{"compound": "RbLiHo2O4", "space_group": "Cmcm", "method": "r2SCAN", "remark": "4f levels left out", "theoretical band-gap energy [eV]": 4.2}
{"compound": "2-MnP4", "method": "r2SCAN", "cell volume per atom [Å³ per atom]": 15, "lab value": "volume = 14.61 Å³/atom (diffraction)"}
{"compound": "Rb3Tl(SeO4)2", "space_group": "P-3m1", "method": "r²SCAN + SOC", "electronic band gap at the r2SCAN+SOC level [eV]": 3.84}
{"compound": "Ba2MgZn7", "space_group": "P-4m2", "method": "r2SCAN", "R at λ = 450 nm [%]": 58, "R at λ = 550 nm [%]": 55, "R at λ = 633 nm [%]": 66, "R at λ = 650 nm [%]": 66}
{"compound": "t-AlF3", "system": "point defect Al(i)", "method": "HSE06", "remark": "further charges may be stable", "trap level Et − Ev (3+/+) [eV]": 5.21, "trap depth Ec − Et (3+/+) [eV]": 4.82, "trap level Et − Ev (+/0) [eV]": 8.07, "trap depth Ec − Et (+/0) [eV]": 1.95, "trap level Et − Ev (0/−) [eV]": 8.35, "trap depth Ec − Et (0/−) [eV]": 1.68}
{"compound": "CaY2Zr3N6", "space_group": "C2/m", "method": "r2SCAN", "optical dielectric constant (real part, 633 nm)": -0.05, "ε2 at 633 nm": 0.79}
{"compound": "Sr4Sb2S", "space_group": "I4/mmm", "method": "LDA", "theoretical direct band gap [eV]": 0.821}
{"compound": "Na2ErScTe4", "space_group": "P2/m", "method": "HSE06", "remark": "4f levels left out", "theoretical band-gap energy [eV]": 1.6}
{"compound": "Sc6TaO12", "space_group": "R-3", "system": "(11-20) surface, 9.2 Å film", "method": "r²SCAN+rVV10", "remark": "doubtful: the cells may differ in a second way, such as a distortion that only some of them made, so their differences needn't come from the stated change", "surface energy σ [J/m²]": 1.3}
{"compound": "Ti2AgNiAl2", "space_group": "P-6m2", "method": "PBEsol", "resistivity–mean free path product in the basal plane [10⁻¹⁶ Ω m²]": 31.68, "(ρλ)_c [10⁻¹⁶ Ω m²]": 4.202, "νH": 0.314, "speed of sound (longitudinal, polycrystalline) [km/s]": 5.960, "S-wave velocity of the polycrystalline material [km/s]": 3.103, "elastic Debye temperature θD [K]": 420.5}
{"compound": "Pt3Nb on top of amorphous Al2O3", "method": "r2SCAN", "remark": "a learned potential made the glass", "separated-electrode WF [eV]": 4.679, "work per unit area to separate the interface without relaxation [J/m²]": 1.799}
{"compound": "PrMg2", "space_group": "Fd-3m", "method": "r2SCAN", "cell volume per atom [Å³ per atom]": 28, "lab value": "volume = 27.33 Å³/atom (diffraction)"}